Calculated properties

ScCu5 (space group F-43m) was studied in DFT-PBEsol, where its Poisson's ratio (Hill average) equals 0.340, its longitudinal speed of sound in a polycrystal equals 5.168 km/s, its transverse speed of sound in a polycrystal equals 2.545 km/s and its elastic Debye temperature equals 361.9 K. Within DFT-PBEsol, NbWMo₂ (space group Imm2, orthorhombic) is found to have a Poisson's ratio (Hill average) of 0.307, a longitudinal speed of sound in a polycrystal of 5.884 km/s, a transverse speed of sound in a polycrystal of 3.107 km/s and an elastic Debye temperature of 411.4 K. Within PET-OMAD-S (machine-learned potential), LaO (lanthanum monoxide) (space group Fm3̄m, cubic) is found to have a Poisson's ratio (Hill average) of 0.257, a longitudinal speed of sound in a polycrystal of 5.594 km/s, a transverse speed of sound in a polycrystal of 3.201 km/s and an elastic Debye temperature of 413.0 K. Experiment gives LaO (Fm-3m) a Debye temperature of 305 K (polycrystal, calorimetric, normal-state heat capacity).